r²SCAN predicts that Ni₃Fe₄Si in Immm has a DOS at E_F of 0.56 per eV per atom.
Experimentally, LaPO4 (P21/c) has a formation enthalpy of -1994 kJ/mol (powder, 298 K, oxide melt solution calorimetry). rev-vdW-DF2 predicts that LaPO₄ in I4₁/a has a formation energy per atom of -3.18 eV atom⁻¹.